Computed values

r²SCAN predicts that HfTiFe$_{2}$Ir$_{2}$Al$_{2}$ (space group No. 115) has a second-order elastic constant C$_{11}$ of 405 GPa, a second-order elastic constant C$_{12}$ of 122 GPa, a second-order elastic constant C$_{13}$ of 138 GPa, a second-order elastic constant C$_{33}$ of 394 GPa, a second-order elastic constant C$_{44}$ of 141 GPa and a second-order elastic constant C$_{66}$ of 130 GPa. GGA-PBEsol gives Y$_{3}$InN (space group No. 221) (+0.75% equibiaxial strain in (001)) a lowest zone-centre optic mode frequency (negative when imaginary) of 110.8 cm-1, a phonon-limited basal-plane resistivity at 300 K of 23.34 μΩ cm, a phonon contribution to the c-axis resistivity at 300 K of 23.49 μΩ cm, an EPC constant λ of 0.199 and an electron mean free path (EMFP) at 300 K of 10.46 nm. GGA-PBEsol predicts that aluminum antimonide (AlSb) (ε_[111] = -2%, uniaxial) has a lowest zone-centre optic mode frequency (negative when imaginary) of 314.4 cm-1, a lattice thermal conductivity at 300 K, averaged over x, y and z of 39.81 W/(m K), an in-plane (⊥ c) lattice thermal conductivity at 300 K of 40.24 W/(m K), a c-axis component of the lattice thermal conductivity tensor at 300 K of 38.96 W/(m K) and a directionally averaged lattice thermal conductivity at 300 K without isotope scattering of 40.61 W/(m K). Experiment gives unstrained AlSb (F-43m) a thermal conductivity of 0.59 W/(cm K) (298 K) and a thermal conductivity of 57 W/(m K) (300 K, handbook value). Experiment gives unstrained AlSb (zincblende, F-43m) a thermal conductivity of 0.56 W/(cm K) (300 K). r²SCAN+SOC predicts that vanadium pentoxide (V$_{2}$O$_{5}$) (space group No. 12) has a Seebeck coefficient S of the undoped material at 900 K of 238 μV/K.